Within r2SCAN, CuV(PO4)2 (P21/m) (at 300 K) is found to have a lattice thermal conductivity (a) of 5.5 W/(m K), a lattice thermal conductivity (b) of 7.3 W/(m K) and a lattice thermal conductivity (c) of 6.8 W/(m K).
VSbF₅ (C2/c) was studied in r2SCAN+U, where its largest spin moment within a sphere equals 2.24 μB, its mean spin splitting in the top 1 eV of filled states equals 0.004 eV, its mean spin splitting in the bottom 1 eV of empty states equals 0.022 eV and its best other order less best altermagnet equals -0.1 meV per magnetic atom.
Within r2SCAN, bismuth niobium oxide (Bi₇Nb₃O₁₈) (P1) is found to have a volume of 14.7 Å³ per atom.
Within r2SCAN, calcium magnesium scandium sulfide (Ca₂MgScS₄) (P2/m) is found to have a permittivity at 633 nm (ε1) of 2.4 and a permittivity at 633 nm (ε2) of 1.3.
SnSbSe₄ (C2/m) was studied in r2SCAN+rVV10, where its elastic constant (C11) equals 34.5 GPa, its elastic constant (C12) equals 11.5 GPa, its elastic constant (C13) equals 15.6 GPa, its elastic constant (C22) equals 97.0 GPa, its elastic constant (C23) equals 36.3 GPa and its elastic constant (C33) equals 88.0 GPa.
the Pu-Rh-Cu compound Pu₂RhCu₃ (R-3m) was studied in r2SCAN, where its mean Bader charge (Pu) equals 1.00 e, its mean Bader charge (Rh) equals -0.93 e and its mean Bader charge (Cu) equals -0.36 e.
Hf3CuAu2Al3 (P-62m) was studied in r2SCAN, where its electrons per atom (filled shells, Al 3p) equals 2.6 and its band centre from the Fermi level (filled shells, Al 3p) equals -3.68 eV.
Within r2SCAN+U+rVV10, CH7ClCuN2O6 (Pnma) is found to have an energy above hull of 461 meV/atom and a density of 2.34 g/cm³.
Within r2SCAN + spin-orbit coupling, holes in cubic ZrO2 (Fm-3m) is found to have a highest power factor over relaxation time (300 K) of 28 ×10¹⁰ W/(m K² s), a highest power factor over relaxation time (600 K) of 81 ×10¹⁰ W/(m K² s) and a highest power factor over relaxation time (900 K) of 140 ×10¹⁰ W/(m K² s).
the Co-Pt compound CoPt₇ (Fm-3m) was studied in r2SCAN, where its density equals 19.8 g/cm³.
Within r2SCAN, Yb2Ni12P7 (P-6) is found to have a mean Bader basin volume (Yb) of 13.5 Å³, a mean Bader basin volume (Ni) of 10.5 Å³ and a mean Bader basin volume (P) of 14.4 Å³.
Within r2SCAN, the Mn-Sn compound MnSn₄ (I4/mmm) is found to have a states at Fermi level with spin-orbit coupling of 0.41 per eV per atom.
Within r2SCAN+rVV10, a neutral Mg vacancy in MgZnSe2 (R3m) (Mg-rich) is found to have a change of net moment of 0.0 μB.
Within r2SCAN+rVV10 shifted to the HSE06 gap, Cs₂RbGe₂Cl₇ (C2/m) is found to have a refractive index at long wavelengths of 1.95, an electronic permittivity of 3.81, a refractive index at 589 nm of 2.09, a birefringence at long wavelengths of 0.026, a birefringence at 589 nm of 0.077 and an onset of direct absorption at 1 per μm of 2.59 eV.
Sr₆YCr(BO₃)₆ (R-3) was studied in r2SCAN + spin-orbit coupling, where its spin magnetisation equals 0.09 T.
Within r2SCAN, HfNb (Fd-3m) is found to have a lowest optical phonon at the zone centre (negative if imaginary) of -31.18 cm⁻¹.
C4H14O6P2Sn (P21/c) was studied in r2SCAN+rVV10, where its elastic constant (C11) equals 36.3 GPa, its elastic constant (C12) equals 10.2 GPa, its elastic constant (C13) equals 12.6 GPa, its elastic constant (C22) equals 22.2 GPa, its elastic constant (C23) equals 7.4 GPa and its elastic constant (C33) equals 18.2 GPa.
Within r2SCAN, K2AlF5·H2O (Cmcm) is found to have an energy above hull of 0.0 meV/atom, a cohesive energy of 4.42 eV/atom and a density of 2.68 g/cm³.
Within r2SCAN, the Y-Cu-Ga compound YCu₃Ga₂ (Cmmm) is found to have a nearest neighbours (Cu–Cu) of 2.49 Å, a nearest neighbours (Cu–Ga) of 2.54 Å and a nearest neighbours (Y–Cu) of 2.95 Å.
Within HLE17, SnCdSSe (P2/m) is found to have an onset of strong absorption (10 per μm) of 1.837 eV, a reflectance at 589 nm of 43.56 %, a refractive index at 589 nm of 4.574, a refractive index at 193 nm of 0.950 and an extinction coefficient at 193 nm of 1.632.
kesterite-type copper zinc silicon selenide was studied in r2SCAN, where its volume equals 21.1 Å³ per atom.
Rb₃OsO₄(OH)₂ (P2₁/m) was studied in r2SCAN, where its effective density of valence states at 300 K equals 6.1e+20 per cm³, its distance to the next valence band of its spin equals 0.00 eV and its distance to the valence top of the other spin equals 1.38 eV.
Within r2SCAN+U shifted to the HSE06 gap, calcium manganese oxide (CaMnO₂) (R-3m) is found to have an onset of direct absorption at 1 per μm of 4.49 eV, a calculated onset above band gap of 0.52 eV, an onset of direct absorption at 10 per μm of 5.66 eV, a direct absorption at 589 nm of 0.00 per μm and an efficiency of an ideal solar cell 0.5 μm thick by direct absorption of 0.0 %.
the Ce-Cd-Bi compound CeCdBi₂ (I4/mmm) was studied in r2SCAN+rVV10, where its calculated band gap with spin-orbit coupling equals 0.00 eV.
the Li-Bi compound LiBi (P6₃/mmc) was studied in r2SCAN, where its lattice constant a equals 4.474 Å, its lattice constant c equals 5.344 Å, its density equals 7.739 g/cm³ and its mean distance to the nearest neighbour equals 2.790 Å. In the lab, LiBi (tetragonal, P4/mmm) shows a density of 7.43 g/cm³ (X-ray).
Within r2SCAN, rhodium lead selenide (Rh₃Pb₂Se₂) (R-3m) is found to have a permittivity at 633 nm (ε1) of 3.1 and a permittivity at 633 nm (ε2) of 15.
BeAl₂O₄ (beryllium aluminate) (Pnma) was studied in r2SCAN+D3, where its formation energy equals -3.27 eV per atom. In the lab, BeAl2O4 (Pnma) shows a formation enthalpy of -2300.8 kJ/mol (chrysoberyl, 298.15 K).
PdPb2 (I4/mcm) was studied in r2SCAN (remark: metallic, and in good metals electrons carry most of the heat), where its bulk over shear modulus equals 3.81, its longitudinal sound speed equals 2.87 km/s, its transverse sound speed equals 1.27 km/s, its mean sound speed equals 1.43 km/s, its Debye temperature equals 148 K and its minimum lattice thermal conductivity equals 0.36 W/(m K). As measured, PdPb2 (I4/mcm) has a Debye temperature of 152 K (calorimetric, low-temperature specific heat).
a cubic ZrRu(110)/monoclinic CaTiSiO₅(100) stack was studied in r2SCAN+rVV10 (remark: this method failed a lab check: work of separation), where its work of separation equals 1.68 J/m².
Within HSE06, MnB₂O₄ (C2/c) is found to have an electronic permittivity of 3.19, a refractive index of 1.79, a birefringence of 0.027, a reflectance below the gap of 0.080 and an electronic polarisability of 5.95 Å³ per formula unit.
The (110) facet of L12 NbZn₃ (Pm-3m) (top layer NbZn, then 2 Zn) was studied in r2SCAN, where its work function equals 3.93 eV.
the cubic ZrOS(100)/cubic AlAs(100) heterojunction, coincidence cell 2 was studied in r2SCAN+rVV10 with HSE06 band edges, where its valence offset (film less substrate) equals -1.72 eV and its conduction offset (film less substrate) equals -0.218 eV.